DFT results

With r2SCAN meta-GGA, we obtain for SrAl6Si4 in R-3c a theoretical density of 2.97 g/cm3, an energy relative to competing phases of 281 meV atom⁻¹, an atomization energy per atom of 3.70 eV per atom and a density of states at the Fermi energy of 0.45 per eV per atom.
With DD-r²SCANH with spin-orbit coupling, we obtain for KCd(CO3)F in P-6m2 a calculated E_gap of 6.30 eV. Experiment gives KCd(CO3)F (P-6m2) an optical gap of 5.11 eV (powder, diffuse reflectance).
Calculations on TaMo3Se8 in Imm2 with GFN1-xTB (tight binding) yield a DOS within ~0.4 eV of E_F of 0.309 states/eV per atom.
With r2SCAN meta-GGA, we obtain for L12 Ni3Ge (at 4 GPa) a lowest zone-centre optic mode frequency (negative when imaginary) of 177.9 1/cm.